Calculated properties

compound, space group, system, functional, remark, result, experiment
GaAs doped to 10^18.85 cm⁻³ with magnesium and grown at 900 °C with the anion chemical potential a fraction 0.54 of the way from the anion-poor to the anion-rich limit, -, -, VASP (PBEsol), -, base-10 logarithm of the hole concentration per cm³ 18.85; acceptor binding energy 0.0202 eV; supersaturation Δμ -0.386 eV, -
WC-type NbN, P-6m2, "+2% biaxial strain in the (11-20) plane, other dimensions held", DFT (PBEsol), -, DOS near EF (about ±0.2 eV) 0.107 states/eV per atom; ΔE vs. the undeformed cell 21.63 meV atom⁻¹; mean in-plane stress σ∥ (positive = tensile) 15.56 GPa, -
La2ReO5, I4/m, -, hybrid DFT (HSE06), -, calculated lowest direct bandgap 2.15 eV, -
C, Fd-3m, -1% biaxial strain in the (001) plane, DFT (PBEsol), without LO-TO splitting, ω_max(Γ) 1331 cm⁻¹, "unstrained C (diamond, Fd-3m): highest zone-centre phonon = 1332 cm⁻¹ (single crystal, T2g, Raman)"
ZrTi2N4, Pnma, -, DFT (r2SCAN), -, crystal density 4.66 g/cm^3; cohesive energy per atom 6.48 eV per atom, -
URuPtGaSi, P4/nmm, -, DFT (r2SCAN), -, crystal density 11.95 g/cm^3; cohesive energy per atom 5.86 eV per atom; N(EF) 0.622 per eV per atom, -
Mg3ZnO3F2, P3m1, -, r2SCAN+rVV10, -, magnetic moment 0.0 μ_B/atom, -
HgGa2, Fm-3m, -, revPBE, -, V/N 24 Å³ per atom, -
O3-NaVO2, -, -, r2SCAN+rVV10, -, calculated lowest direct bandgap 0.53 eV, -
CuAlSe2, Pmc21, -, hybrid DFT (HSE06), -, calculated lowest direct bandgap 2.03 eV; crystal density 4.70 g/cm^3; ΔE vs. competing phases 12 meV atom⁻¹, "CuAlSe2 (I-42d): band gap = 2.61 eV (diffuse reflectance); CuAlSe2 (chalcopyrite, I-42d): density = 4.7 g/cm³"
GaBP2, P-4m2, at 4.5 GPa, DFT (PBEsol), -, "frequency of the lowest Γ-point optical mode (negative values denote imaginary frequencies) 157.1 cm⁻¹; κl,avg (300 K) 89.14 W/mK; lattice thermal conductivity perpendicular to the c axis at 300 K 99.17 W/mK; phonon thermal conductivity along the c-axis at 300 K 69.09 W/mK; average lattice thermal conductivity of the isotopically pure crystal at 300 K 98.39 W/mK", -
Rb17Gd5O16, Cm, -, DFT (r2SCAN), the magnetic order is undecided, maximum local magnetic moment 6.79 μ_B; spontaneous magnetization 0.09 T; energy gain of the FM state over the most stable alternative spin configuration -1 meV per magnetic atom, -